DFT results

crystal, symmetry, system, method, remark, result, measured
La4Cu3Bi8, P-4m2, "La vacancy diffusion, path: the easiest that leads in all three directions", r2SCAN+rVV10 on a learned potential's paths, -, migration energy for three-dimensional diffusion 4.45 eV, -
CdZn4Se4S, Imm2, positive charge carriers (holes), HSE06 + spin-orbit coupling, -, thermoelectric power at 300 K and a carrier density of 1e+18 cm⁻³ 493 μV K⁻¹; thermoelectric power at 300 K and a carrier density of 1e+19 cm⁻³ 302 μV K⁻¹; thermoelectric power at 300 K and a carrier density of 1e+20 cm⁻³ 137 μV K⁻¹; thermoelectric power at 300 K and a carrier density of 1e+21 cm⁻³ 44 μV K⁻¹, -
alpha-calcium difluoride, -, -, r2SCAN meta-GGA, -, heat of formation -4.25 eV/atom, formation enthalpy = -1228 kJ/mol (298 K)
Hf3NbAl2C2, P3m1, -, r2SCAN meta-GGA, -, orbital-resolved DOS at E_F for Hf 5d (eV⁻¹ per Hf atom) 0.43; orbital-resolved DOS at E_F for Nb 4d (eV⁻¹ per Nb atom) 0.63; orbital-resolved DOS at E_F for Al 3p (eV⁻¹ per Al atom) 0.14; orbital-resolved DOS at E_F for C 2p (eV⁻¹ per C atom) 0.037, -
OsCd2H6, Fm-3m, -, r2SCAN meta-GGA, -, E above hull 0.0 meV atom⁻¹; E_coh 2.70 eV/atom; ρ 8.42 g/cm^3; ΔH_f (incl. SOC) 0.003 eV/atom, -
Be2GeSiAs4, I-4, -, r2SCAN meta-GGA, -, Kurtz–Perry effective second-harmonic generation coefficient d_KP 36.3 pm/V; maximum SHG coefficient d for parallel pump and harmonic polarizations 49.5 pm/V; Miller coefficient 0.044 pm/V, -
C4F6, R-3m, -, r2SCAN+D3(BJ), without LO-TO splitting, highest Γ-point phonon frequency 2387 cm⁻¹, -
Ba3Ti2O7, Imm2, -, r2SCAN meta-GGA, -, calculated energy gap 2.50 eV, -
CsPb2CeCl8, P2/m, -, r2SCAN+U shifted to the HSE06 gap, -, direct optical absorption onset E_onset at 1 μm⁻¹ 5.42 eV; calculated absorption onset relative to the band gap 1.43 eV; direct optical absorption onset E_onset at 10 μm⁻¹ 6.24 eV; α_direct at λ = 589 nm 0.00 per μm; η_max of an ideal 0.5 μm thick solar cell (direct transitions only) 0.0 %, -
Ag3(SO4)F, P-43m, -, r2SCAN meta-GGA, signs depend on the cell's orientation, second-harmonic generation coefficient d14 0.46 pm/V, -
La2Ni4As3P, P-4m2, -, r2SCAN meta-GGA, -, V_zz(La) -0.98 ×10²¹ V/m²; EFG asymmetry parameter η at the La site 0.10; absolute value of the nuclear quadrupole coupling constant of lanthanum 4.88 MHz; highest La NQR frequency 1.05 MHz; V_zz(P) -4.84 ×10²¹ V/m²; EFG asymmetry parameter η at the P site 0.00, -
Rb2SeCl6, Fm-3m, -, HSE06 hybrid DFT, -, calculated energy gap 3.12 eV, -
Mn12Ge5, R32, -, PBEsol+DMFT, -, calculated energy gap 0.00 eV, -
FeVSbO6, P42nm, (110) surface, r2SCAN+U+rVV10, -, surface formation energy 1.19 J/m², -
LiCr2F6, Pc, -, r2SCAN+U, -, DOS effective mass m_d* of the conduction band 6.3 mₑ; effective conduction band density of states (300 K) 4e+20 cm^-3; gap to the next-higher conduction band in the same spin channel 0.00 eV; energy of the opposite-spin conduction band minimum above the CBM 1.17 eV; m_h* 27 mₑ; hole density-of-states effective mass 20 mₑ, -
SrRh2Cu4, I4/mmm, -, r2SCAN meta-GGA, -, magnetization M 0.17 Bohr magnetons per atom, -
SrCaRh4, F-43m, -, r2SCAN meta-GGA, -, orbital-resolved DOS at E_F for Sr 4d (eV⁻¹ per Sr atom) 0.17; orbital-resolved DOS at E_F for Ca 3d (eV⁻¹ per Ca atom) 0.12; orbital-resolved DOS at E_F for Rh 4d (eV⁻¹ per Rh atom) 1.64, -
InPO4, Pnma, -, HSE06 hybrid DFT, -, calculated energy gap 5.17 eV, "InPO4 (orthorhombic, Cmcm): band gap = 4.5 eV"
Bi(TeO3)F, Pca21, -, r2SCAN meta-GGA, -, V_zz(Bi) -22.5 ×10²¹ V/m²; EFG asymmetry parameter η at the Bi site 0.15; absolute value of the nuclear quadrupole coupling constant of bismuth 229 MHz; highest Bi NQR frequency 38.1 MHz; V_zz(Te) -46.8 ×10²¹ V/m²; EFG asymmetry parameter η at the Te site 0.10, -
Tl3GaBr6, Cmc21, -, r2SCAN+rVV10, -, calculated energy gap 2.98 eV, -
zinc monosulfide (ZnS), P63mc, "neutral Zn vacancy, site 2b at 1/3 2/3 0.06, Zn-rich", r2SCAN meta-GGA, -, formation energy before relaxation 4.80 eV, -
HgCd4Te5, I-4, (120) surface, r2SCAN meta-GGA, -, surface ionization potential (IP) 5.42 eV, -
Cs6Tl3Ti3Br16Cl2, Cm, close pair, GGA-PBEsol, -, total magnetization of the cell 3 μ_B; max. atomic spin moment m_s 0.875 μ_B; defect–defect interaction energy (negative if attractive) 0.021 eV, -
Cu3Ti-type Cu3Sn, -, -, r2SCAN+rVV10, -, compression modulus 132 GPa, bulk modulus = 113.8 GPa (ultrasonic pulse-echo)
CoMnCrO4, P4122, -, HSE06 hybrid DFT, -, calculated E_g^dir 1.86 eV, -
CsAcSe2, R-3m, -, r2SCAN+rVV10, -, E above hull 0.0 meV atom⁻¹; E_coh 4.61 eV/atom; ρ 5.63 g/cm^3; ΔH_f (incl. SOC) -2.101 eV/atom, -
Mn3Ge, P63/mmc, at 16 GPa, r2SCAN+SOC, -, magnetization M 1.26 Bohr magnetons per atom, "Mn3Ge (D0_22, I4/mmm) at ambient pressure: saturation moment per atom = 0.23 μB (298 K, composition Mn3.4Ge)"
Be2C3, Pnnm, -, r2SCAN meta-GGA, -, maximum first-shell Be–neighbour separation r_max 2.353 Å, -
Li6CuB4O10, P-1, -, r2SCAN meta-GGA, -, elastic tensor component C11 77.0 GPa; elastic tensor component C12 42.0 GPa; elastic tensor component C13 47.5 GPa; elastic tensor component C22 172 GPa; elastic tensor component C23 35.8 GPa; elastic tensor component C33 233 GPa, -
AlB2-type TaB2, P6/mmm, -, r2SCAN meta-GGA, -, bare plasma frequency ω_pl 9.45 eV; RMS Fermi velocity 9.96 ×10⁵ m/s; ρ_0λ product 5.75 ×10⁻¹⁶ Ω m²; smallest principal plasma frequency 9.35 eV; maximum plasma energy ħω_p 9.64 eV; ρλ along the most favorable axis 5.56 ×10⁻¹⁶ Ω m², -
C18H16O5, Cc, -, r2SCAN+rVV10, -, n(C 2p) per atom summed over filled states 2.7; band center ε_2p − E_VBM of occupied C states -5.33 eV; n(H 1s) per atom summed over filled states 0.7; band center ε_1s − E_VBM of occupied H states -5.58 eV; n(O 2p) per atom summed over filled states 4.4; band center ε_2p − E_VBM of occupied O states -4.60 eV, -
Ti3C, Immm, -, HSE06 hybrid DFT, -, calculated energy gap 0.00 eV, -